Compound; Symmetry; Theory; Result; measured
Cs3TaO8; I-42m; PBEsol; "lowest q = 0 optical phonon frequency ν_opt (minus sign if imaginary) 34.00 cm^-1; average linear thermal expansion coefficient at 300 K 35.10 10⁻⁶/K; overall Grueneisen parameter (T = 300 K) 1.714; heat capacity C_p at 300 K 255.0 J/(mol K); entropy at 298.15 K 367.1 J/(mol K)"; -
InSiCN; P3m1; r²SCAN; "lowest q = 0 optical phonon frequency ν_opt (minus sign if imaginary) 164.3 cm^-1; average linear thermal expansion coefficient at 300 K 3.397 10⁻⁶/K; linear thermal expansion coefficient perpendicular to the c axis at 300 K 3.841 10⁻⁶/K; CTE ∥ c at 300 K 2.508 10⁻⁶/K; overall Grueneisen parameter (T = 300 K) 0.816; heat capacity C_p at 300 K 66.36 J/(mol K)"; -
Mn3Fe; Pm-3m; PET-OMAD-S (machine-learned potential); "lowest q = 0 optical phonon frequency ν_opt (minus sign if imaginary) 172.8 cm^-1; average linear thermal expansion coefficient at 300 K 10.15 10⁻⁶/K; overall Grueneisen parameter (T = 300 K) 2.280; heat capacity C_p at 300 K 93.88 J/(mol K); entropy at 298.15 K 109.80 J/(mol K)"; -
IrCuAl₂; P4/mmm, no. 123; PET-OMAD-S (machine-learned potential); "lowest q = 0 optical phonon frequency ν_opt (minus sign if imaginary) 122.4 cm^-1; average linear thermal expansion coefficient at 300 K 12.81 10⁻⁶/K; overall Grueneisen parameter (T = 300 K) 2.269; heat capacity C_p at 300 K 92.76 J/(mol K); entropy at 298.15 K 116.76 J/(mol K)"; -
Nb₃Cu; Pm3̄n, no. 223; r²SCAN; "lowest q = 0 optical phonon frequency ν_opt (minus sign if imaginary) 97.50 cm^-1; average linear thermal expansion coefficient at 300 K 8.271 10⁻⁶/K; overall Grueneisen parameter (T = 300 K) 1.777; heat capacity C_p at 300 K 100.12 J/(mol K); entropy at 298.15 K 145.04 J/(mol K)"; -
Rh; R3̄m, no. 166; PBEsol; "lowest q = 0 optical phonon frequency ν_opt (minus sign if imaginary) 123.1 cm^-1; average linear thermal expansion coefficient at 300 K 7.742 10⁻⁶/K; linear thermal expansion coefficient perpendicular to the c axis at 300 K 7.601 10⁻⁶/K; CTE ∥ c at 300 K 8.024 10⁻⁶/K; overall Grueneisen parameter (T = 300 K) 2.284; heat capacity C_p at 300 K 24.87 J/(mol K)"; "Rh (Fm-3m): linear thermal expansion coefficient 8.3 10⁻⁶/K (273 to 373 K), heat capacity 25 J/(mol K) (at STP); Rh (close-packed, Fm-3m): Grüneisen parameter 2.3; Rh (fcc, Fm-3m): linear thermal expansion coefficient 8.3 10⁻⁶/K (293 to 373 K), linear thermal expansion coefficient 8.4 10⁻⁶/K"
rhombohedral Bi; R3̄m, no. 166; PET-OMAD-S (machine-learned potential); "lowest q = 0 optical phonon frequency ν_opt (minus sign if imaginary) 64.16 cm^-1; average linear thermal expansion coefficient at 300 K 10.84 10⁻⁶/K; overall Grueneisen parameter (T = 300 K) 0.913; heat capacity C_p at 300 K 24.89 J/(mol K); entropy at 298.15 K 54.98 J/(mol K)"; linear thermal expansion coefficient 13.4 10⁻⁶/K (298 K), Grüneisen parameter 1 (single crystal, 283 K, from measured thermal expansion), heat capacity 25.1 J/(mol K) (historical Dulong-Petit data), standard entropy 56.74 J/(mol K) (rhomb, 298 K)
ScHf₂B₆; P6/mmm, no. 191; PBEsol; "lowest q = 0 optical phonon frequency ν_opt (minus sign if imaginary) 179.8 cm^-1; average linear thermal expansion coefficient at 300 K 4.904 10⁻⁶/K; overall Grueneisen parameter (T = 300 K) 1.321; heat capacity C_p at 300 K 144.36 J/(mol K); entropy at 298.15 K 114.30 J/(mol K)"; -
MgSn2; R-3m; PET-OMAD-S (machine-learned potential); "lowest q = 0 optical phonon frequency ν_opt (minus sign if imaginary) 137.7 cm^-1; average linear thermal expansion coefficient at 300 K 14.37 10⁻⁶/K; overall Grueneisen parameter (T = 300 K) 1.139; heat capacity C_p at 300 K 73.53 J/(mol K); entropy at 298.15 K 132.18 J/(mol K)"; -
L12 TiNi₃; Pm3̄m, no. 221; PBEsol; "lowest q = 0 optical phonon frequency ν_opt (minus sign if imaginary) 205.0 cm^-1; average linear thermal expansion coefficient at 300 K 9.708 10⁻⁶/K; overall Grueneisen parameter (T = 300 K) 1.837; heat capacity C_p at 300 K 93.32 J/(mol K); entropy at 298.15 K 105.56 J/(mol K)"; TiNi3 (P63/mmc): heat capacity 93.5 J/(mol K) (298 K), standard entropy 104.6 J/(mol K) (298 K)
β-SrCN2; R-3m; PBEsol; "lowest q = 0 optical phonon frequency ν_opt (minus sign if imaginary) 202.9 cm^-1; average linear thermal expansion coefficient at 300 K 8.046 10⁻⁶/K; linear thermal expansion coefficient perpendicular to the c axis at 300 K 12.80 10⁻⁶/K; overall Grueneisen parameter (T = 300 K) 0.835; heat capacity C_p at 300 K 70.88 J/(mol K); entropy at 298.15 K 86.32 J/(mol K)"; -
InAlO3; R3c; r²SCAN; "lowest q = 0 optical phonon frequency ν_opt (minus sign if imaginary) 150.4 cm^-1; average linear thermal expansion coefficient at 300 K 5.359 10⁻⁶/K; overall Grueneisen parameter (T = 300 K) 1.008; heat capacity C_p at 300 K 90.40 J/(mol K); entropy at 298.15 K 77.10 J/(mol K)"; -